DFT results

Formula	Symmetry	Case	Theory	Remark	Result	measured
SnO	Pmn21	C on O's site	r²SCAN+rVV10 with HSE06 band edges	-	(0/−1) thermodynamic transition level above the valence band edge 0.67 eV; (0/−1) thermodynamic transition level below the conduction band edge 1.41 eV; (−1/−2) thermodynamic transition level above the valence band edge 1.42 eV; (−1/−2) thermodynamic transition level below the conduction band edge 0.66 eV	-
Zr5Ru	C2/m, #12	-	r2SCAN meta-GGA	-	real permittivity ε′ at 633 nm 0.08; ε2 at 633 nm 24	-
MgCdSSe	P3m1, #156	at a pressure of 1.5 GPa	HSE06@PBE	-	calculated Eg (direct) 2.754 eV	-
Y11Pd4Al9	Cmmm	-	r2SCAN meta-GGA	-	zz component of the Pd electric-field-gradient tensor in its principal axis system 15.3 ×10²¹ V/m²; Pd-site field-gradient asymmetry parameter 0.56; Pd NQCC (absolute value) 244 MHz; max. NQR freq. (Pd) 69.5 MHz	-
cobalt phosphoselenide (CoPSe)	Pbca, #61	-	r2SCAN meta-GGA	-	energy offset between the first and second valence bands 0.05 eV	-
Nb5V	C2/m	-	r2SCAN meta-GGA	-	shortest Nb–Nb bond length 2.81 Å; shortest Nb–V bond length 2.81 Å	-
pyrite-type SiN2	-	-	DFT-LDA	-	calculated electronic band gap 5.24 eV	-
tetragonal chalcocite (cuprous sulfide)	-	-	r2SCAN meta-GGA	-	largest linear electro-optic coefficient 0.34 pm/V; maximum electro-optic figure of merit n³r 13.6 pm/V; maximum electro-optic figure of merit n³r/ε (ε along the field) 1.01 pm/V	-
dysprosium oxysulfate (Dy2O2(SO4))	C2/c, #15	T = 300 K	r2SCAN meta-GGA	-	phonon frequency below which 50% of the heat is carried 76 cm^-1; phonon frequency below which 90% of the heat is carried 368 cm^-1	-
URh2Zn20	Fd-3m, #227	-	r2SCAN meta-GGA	-	calculated electronic band gap 0.00 eV	-
β-hafnium molybdate	C2/c, #15	interstitial Hf (Hf_{i}), under the most favorable growth conditions for the defect	r²SCAN with HSE06 band edges	-	formation energy in the -2 charge state with the Fermi level at the valence band maximum 11.65 eV	-
ZnxMg1−xGeAs2 (x = 0.75)	I-42d, #122	chemically disordered alloy	r2SCAN meta-GGA	-	energy of mixing 5.9 meV/atom; regular solution parameter Ω 0.126 eV per shared site; mass per unit volume 5.00 g/cm³; V/V_Vegard − 1 0.0 %	-
CoNi5Pt2	I4/mmm, #139	-	r2SCAN meta-GGA	-	net magnetization 0.79 μ_B/atom	-
VSiC2	R3m, #160	-	DFT (PBEsol)	-	average DOS within approximately ±0.2 eV of the Fermi level 0.532 states/eV per atom; ⟨vF⟩ 2.530 10⁵ m/s; VRH shear modulus G 94.27 GPa; Young's modulus (Voigt–Reuss–Hill average) 246.3 GPa; elastic tensor component C11 402.7 GPa; elastic tensor component C12 132.7 GPa	-
Ca3Ga2P4	C2/c, #15	Si atom occupying a Ga lattice site (Si_{Ga}), under the most favorable growth conditions for the defect	r²SCAN with HSE06 band edges	-	formation energy in the +1 charge state with the Fermi level at the valence band maximum -0.16 eV	-
ScCoC2(100) surface	P4/nmm, #129	d_slab = 8.3 Å	DFT-LDA	-	electron work function 3.83 eV	-
LaV3O9	C2221, #20	-	r2SCAN meta-GGA	-	specific heat at constant volume at 298 K 0.544 J g⁻¹ K⁻¹	-
amorphous (SiO2)0.667(K2O)0.2(B2O3)0.133	-	-	r²SCAN+rVV10	a learned potential made the glass; the cells have voids	longitudinal speed of sound 4.09 km s⁻¹; transverse sound velocity vt 2.31 km s⁻¹	-
NaBa3BiO6	R-3c, #167	-	r2SCAN meta-GGA	-	rms thermal displacement of O atoms parallel to c at 298 K 0.094 Å; √⟨u_⊥c²⟩ of O at 298 K 0.103 Å	-
CaY2Au3In3	Amm2, #38	-	r2SCAN meta-GGA	-	bulk elastic modulus 82 GPa	-
Ac(CN2)Cl	P21/m	-	r2SCAN meta-GGA	-	energy offset between the first and second valence bands 0.01 eV	-
Ba2CoPdN	P4/mmm, #123	-	r2SCAN meta-GGA	-	R(450 nm) 46 %; R(550 nm) 45 %; R(633 nm) 47 %; R(650 nm) 47 %	-
BaTaBiO6	P312, #149	-	MS-PBEl	-	cell volume per atom 17.2 Å3/atom	-
Pd(110) on a La2Zr2O7(110) substrate	-	-	r²SCAN+rVV10	-	minimum interfacial distance 2.02 Å; interface dipole Δ 1.36 eV	-
Sc4SbTe2S2	C2/m, #12	-	DFT (PBEsol)	-	average DOS within approximately ±0.4 eV of the Fermi level 0.335 states/eV per atom; mixing energy relative to Sc4SbTe4 and Sc4SbS4 in the C2/m structure 1.476 meV/atom	-
Zr2TiCl6	P63/m, #176	-	r²SCAN+U+rVV10	-	modulus of rigidity 22 GPa; tensile modulus 54 GPa	-
Mo3OsBe8	P3m1	189Os Mössbauer spectrum	r2SCAN meta-GGA	-	Os isomer shift relative to a ¹⁸⁹Ir source -0.41 mm/s	-
AgCuS(010)/NaErS2(10-14) interface	-	-	r²SCAN+rVV10 with HSE06 band edges	4f levels left out	hole barrier from AgCuS into NaErS2 -0.28 eV; electron barrier from NaErS2 into AgCuS -2.29 eV	-
Pt2AlSi	P21/m, #11	-	r2SCAN meta-GGA	-	maximum ρλ over the transport axes 16.5 ×10⁻¹⁶ Ω m²	-
ScAl4N5	I-4m2, #119	uniaxial [100] strain of -0.75%	r²SCAN+rVV10	-	calculated electronic band gap 3.01 eV	Sc0.20Al0.80N (wurtzite, P63mc): band gap 5.4 eV (film, optical absorption)
Ag2AlF5	Cmcm, #63	-	r2SCAN meta-GGA	-	mh* (∥ c) 1.5 m0; hole effective mass along a 31 m0	-
amorphous Si41Al31Y28 oxide	-	-	HSE06 hybrid DFT	a learned potential made the glass	calculated Eg including tail states 5.728 eV	-